DFT results

YCu3Au2 (space group P6/mmm)
functional: r2SCAN meta-GGA
states at the Fermi level per eV per atom of its element (Y 4d): 0.68
states at the Fermi level per eV per atom of its element (Cu 3d): 0.13
states at the Fermi level per eV per atom of its element (Au 5d): 0.071

orthorhombic tridymite (SiO2) (space group C2221), +1% biaxial strain in the (001) plane
functional: DFT (PBEsol)
volume: 16 Å³/atom
experiment: unstrained SiO2 (C2221): volume = 15.08 Å³/atom (diffraction)

HfV<sub>2</sub>C<sub>2</sub>N (space group P3m1, #156)
functional: DFT (PBEsol)
energy of formation: -0.9 eV/atom

HgGa<sub>4</sub>As<sub>4</sub>S (space group R3m, #160)
functional: HLE17
mean electron mass: 0.04 m_e

WSTe (space group R3m), sheet, 1 layer
functional: HSE06+D3
remark: doubtful
surface electron affinity: 4.3 eV

Li<sub>2</sub>AgIn (space group F-43m, #216)
functional: HISS
calculated band gap: 0.0 eV

HfAg<sub>5</sub> (space group P4/mmm, #123), +1% equibiaxial strain in (001)
functional: MACE-MPA-0 (machine-learned potential)
lowest optical phonon at the zone centre (negative if imaginary): 55.50 cm⁻¹

Mg2Zn3S2Se3 (space group R3m)
functional: optB86b-vdW
calculated smallest direct gap: 1.634 eV